DFT results

YCo4Ga [F-43m] was studied in DFT-r2SCAN, where its magnetic moment per atom equals 1.06 μB per atom. Experiment gives YCo4Ga (alloy, P6/mmm) a saturation moment per atom of 0.7167 μB (4 K, magnetisation to 9 T).

Within r²SCAN+rVV10, NaHoGe2Te4 [P21/m] (remark: 4f moments left out) is found to have a magnetic moment per atom of 0.00 μB per atom.

Within vdW-DF2, Mg2NiGaO6 [R3] is found to have a magnetic moment per atom of 0.10 μB per atom.

Within r²SCAN+rVV10, huntite-type yttrium aluminium borate is found to have a magnetic moment per atom of 0.00 μB per atom.

caesium tribromide (CsBr3) [P63/mmc] was studied in HSE06+D3, where its magnetic moment per atom equals 0.00 μB per atom.

Within DFT-r2SCAN, RbPu2O7 [Imma] is found to have a magnetic moment per atom of 0.30 μB per atom.

LiZrPd6 [Fm-3m] was studied in DFT-r2SCAN, where its magnetic moment per atom equals 0.00 μB per atom.

Within DFT-r2SCAN, FeRu [P63/mmc] is found to have a magnetic moment per atom of 0.00 μB per atom.